Within r2SCAN+U, Pb2AcFeO6 (R3) is found to have a volume of 15.3 Å³ per atom.
triclinic Tl₂U₃O₈(IO₃)₄ (P1̄, #2) was studied in r²SCAN, where its volume equals 17.2 Å³ per atom. In the lab, it shows a volume of 16.78 Å³/atom (diffraction).
rhombohedral NaZnSc(SO₄)₃ (R3c, #161) was studied in r²SCAN, where its volume equals 13.3 Å³ per atom.
Within GGA-PBEsol, monoclinic CdPb₅Se₆ (C2/m, #12) is found to have a volume of 27.4 Å³ per atom.
Within r²SCAN, Ca2Pd2Au (C2/c) is found to have a volume of 21.3 Å³ per atom.
Within r²SCAN, triclinic Ag₃Cu₃P₂S₈ (P1, #1) is found to have a volume of 19.2 Å³ per atom.
Within r²SCAN, monoclinic GaAl₃N₄ (Cm, #8) is found to have a volume of 10.7 Å³ per atom.
trigonal CsNaSiH₆ (P312, #149) was studied in r²SCAN, where its volume equals 16.1 Å³ per atom.
cubic Mg₂₃Ga₆ (Fm3̄m, #225) was studied in r²SCAN, where its volume equals 22.0 Å³ per atom.
Within GGA-PBEsol, triclinic Ag₂HgSnS₂Se₂ (P1, #1) is found to have a volume of 25.6 Å³ per atom.
monoclinic C₂₀H₁₈ (C2, #5) was studied in HSE06+D3, where its volume equals 9.0 Å³ per atom. As measured, it has a volume of 9.16 Å³/atom (130 K, diffraction).
cubic CrSn₄ (Im3̄m, #229) was studied in MACE-MPA-0 (machine-learned potential), where its volume equals 25.1 Å³ per atom.